Calculated properties

CuAuI4 in C2/c by GGA-PBE → V/N 42 Å³ per atom
CaReO3 in C2221 by r2SCAN meta-GGA → V/N 12 Å³ per atom
chalcopyrite silver aluminum selenide in No. 122 by PET-OMAD-S (machine-learned potential) → V/N 24 Å³ per atom [observed: volume = 23.83 Å³/atom (diffraction)]
rhombohedral ZrMoGe2 in No. 166 by GGA-PBEsol → V/N 18 Å³ per atom
monoclinic ordered Ga0.5Al0.5As in No. 8 by GFN1-xTB (tight binding) → V/N 23 Å³ per atom
CsNb2I7 in Fdd2 by r2SCAN+rVV10 → V/N 37 Å³ per atom
cubic PbTiO3 in Pm-3m by HSE06 hybrid DFT → V/N 12 Å³ per atom [observed: PbTiO3 (P4mm): volume = 12.63 Å³/atom (diffraction)]
monoclinic Cr2SnS4 in No. 10 by r2SCAN meta-GGA → V/N 20 Å³ per atom
monoclinic Sr4SiI4 in No. 11 by r2SCAN+rVV10 → V/N 48 Å³ per atom
B2 SiRu by PET-OMAD-S (machine-learned potential) → V/N 12 Å³ per atom
CuAu-type In0.5Ga0.5P, +1.5% biaxial strain in the (001) plane by GFN1-xTB (tight binding) → V/N 24 Å³ per atom
orthorhombic NiPtGe in No. 62 by r2SCAN meta-GGA → V/N 14 Å³ per atom
body-centered cubic sodium, at 4 GPa by EAM (force field) → V/N 30 Å³ per atom [observed: Na (Im-3m) at ambient pressure: volume = 37.71 Å³/atom (5 K, diffraction)]
rhombohedral NH4GeF3 in No. 160 by r2SCAN meta-GGA → V/N 17 Å³ per atom
trigonal PbMgTeO6 in No. 149 by r2SCAN meta-GGA → V/N 12 Å³ per atom
rhombohedral CdTi(BO3)2 in No. 148 by r2SCAN+rVV10 → V/N 10 Å³ per atom
tetragonal LaRu2Si2 in No. 139 by r2SCAN meta-GGA → V/N 18 Å³ per atom
marcasite iron ditelluride in No. 58 by r2SCAN+rVV10 → V/N 21 Å³ per atom [observed: volume = 21.44 Å³/atom (diffraction)]
Al2PN in R3m by PET-OMAD-S (machine-learned potential) → V/N 15 Å³ per atom
rhombohedral ordered Rb0.5K0.5Br in No. 166 by r2SCAN+rVV10 → V/N 37 Å³ per atom
W3Cu in Pm-3m by DFT-LDA → V/N 14 Å³ per atom
cubic boron arsenide by GFN1-xTB (tight binding) → V/N 13 Å³ per atom [observed: volume = 13.63 Å³/atom (diffraction)]
tetragonal In4P3Bi in No. 121 by GFN1-xTB (tight binding) → V/N 30 Å³ per atom
rock-salt CaS in Fm-3m by PBEsol+D3(BJ) → V/N 22 Å³ per atom [observed: volume = 23.03 Å³/atom (diffraction)]